crystal & symmetry & theory & remark & result & expt. \\
\hline
CuLi$_{2}$As & F$\bar{4}$3m, No. 216 & DFT-HSE06 & - & computed E$_{g}$ (direct) 1.45 eV & - \\
Cs2TlInTe4 & I-42m & DFT-HSE06 & - & computed E$_{g}$ (direct) 1.84 eV & - \\
FeBaF$_{4}$ & Cmc2$_{1}$, No. 36 & r2SCAN+U & - & computed E$_{g}$ (direct) 3.35 eV & - \\
K3Mg4Se4Br3 & Cmc21 & r2SCANh & - & computed E$_{g}$ (direct) 3.93 eV; density 2.96 g/cm^3; E$_{compound}$ − E$_{competing}$ phases 39 meV per atom & - \\
CdS (cadmium sulfide) & R3m, No. 160 & HSE06+D3 & - & computed E$_{g}$ (direct) 2.12 eV; density 5.03 g/cm^3 & CdS (hexagonal, P63mc): density = 4.82 g/cm³ (298 K); CdS (wurtzite, P63mc): band gap = 2.42 eV (at Γ) \\
SnBaCs$_{2}$Te$_{4}$ & I$\bar{4}$2m, No. 121 & r2SCAN+rVV10 & - & computed E$_{g}$ (direct) 1.56 eV & - \\
InMn$_{3}$O$_{5}$ & R3m, No. 160 & r2SCAN+U & - & computed E$_{g}$ (direct) 0.66 eV & - \\
PbIBr & Pmn21 & rev-vdW-DF2 & - & computed E$_{g}$ (direct) 2.20 eV & - \\
BiAsO3 & P21/c & HSE06+D3 & - & computed E$_{g}$ (direct) 4.62 eV; computed band gap in the presence of spin-orbit coupling 4.03 eV; density 7.37 g/cm^3; E$_{compound}$ − E$_{competing}$ phases 21 meV per atom & - \\
scheelite-type potassium pertechnetate & - & DFT-HSE06 & - & computed E$_{g}$ (direct) 4.76 eV & - \\
rocksalt potassium bromide & - & DFT-HSE06 & - & computed E$_{g}$ (direct) 5.60 eV & band gap = 7.4 eV \\
In$_{3}$Zn$_{4}$N$_{5}$F$_{2}$ & I$\bar{4}$m2, No. 119 & DFT-HSE06 & - & computed E$_{g}$ (direct) 1.43 eV & - \\
Be$_{2}$NaKSb$_{2}$ & P$\bar{6}$m2, No. 187 & DFT-r2SCAN & - & computed E$_{g}$ (direct) 1.00 eV & - \\
SnAg$_{2}$Br$_{6}$ & P$\bar{3}$1m, No. 162 & DFT-HSE06 & - & computed E$_{g}$ (direct) 0.99 eV & - \\
GaCuLi$_{2}$P$_{2}$ & P$\bar{4}$m2, No. 115 & DFT-HSE06 & - & computed E$_{g}$ (direct) 1.41 eV & - \\
BiNaK$_{2}$ & P6$_{3}$/mmc, No. 194 & r2SCAN+rVV10 & - & computed E$_{g}$ (direct) 0.38 eV & - \\
Ba$_{2}$PCl & R$\bar{3}$m, No. 166 & r2SCAN+rVV10 & - & computed E$_{g}$ (direct) 1.33 eV & - \\
spinel zinc ferrite & - & DFT-r2SCAN & - & computed E$_{g}$ (direct) 1.31 eV & smallest direct gap = 2.3 eV (spinel, optical) \\
CeLiPO & P4/nmm, No. 129 & DFT-r2SCAN & - & computed E$_{g}$ (direct) 0.24 eV & - \\
Pb2HgCrO6 & Cmc21 & DFT-HSE06 & - & computed E$_{g}$ (direct) 2.59 eV & - \\
ZrSnCl6 & P31c & DFT-HSE06 & - & computed E$_{g}$ (direct) 3.87 eV & - \\
hexagonal antiperovskite Ba$_{3}$SbN & - & DFT-HSE06 & - & computed E$_{g}$ (direct) 1.48 eV & - \\
HoAgTe$_{2}$ & P$\bar{4}$2$_{1}$m, No. 113 & DFT-HSE06 & 4f levels left out & computed E$_{g}$ (direct) 1.44 eV & - \\
KAgO & I4/mmm & DFT-HSE06 & - & computed E$_{g}$ (direct) 2.97 eV & - \\
LiLuSiO$_{4}$ (lithium lutetium silicate) & Pbcn, No. 60 & DFT-HSE06 & - & computed E$_{g}$ (direct) 7.13 eV; density 6.50 g/cm^3; E$_{compound}$ − E$_{competing}$ phases 61 meV per atom & - \\
AlAsO$_{3}$ (aluminum arsenite) & P6$_{3}$22, No. 182 & DFT-HSE06 & - & computed E$_{g}$ (direct) 5.55 eV & - \\
SnCaF$_{6}$ & R$\bar{3}$, No. 148 & DFT-HSE06 & - & computed E$_{g}$ (direct) 8.15 eV & - \\
H$_{3}$O$_{5}$LiS & R3, No. 146 & DFT-HSE06 & - & computed E$_{g}$ (direct) 7.43 eV & - \\
LiHCl$_{2}$ & Fdd2, No. 43 & DFT-r2SCAN & - & computed E$_{g}$ (direct) 6.60 eV & - \\
YF$_{3}$ (yttrium fluoride) & P6$_{3}$/mmc, No. 194 & DFT-HSE06 & - & computed E$_{g}$ (direct) 7.15 eV & - \\
BeSrO$_{2}$ & I$\bar{4}$2d, No. 122 & DFT-HSE06 & - & computed E$_{g}$ (direct) 6.55 eV & - \\
NbO2F & Pmma & DFT-r2SCAN & - & computed E$_{g}$ (direct) 2.58 eV & NbO2F (alloy, Pm-3m): band gap = 3.1 eV (diffuse reflectance) \\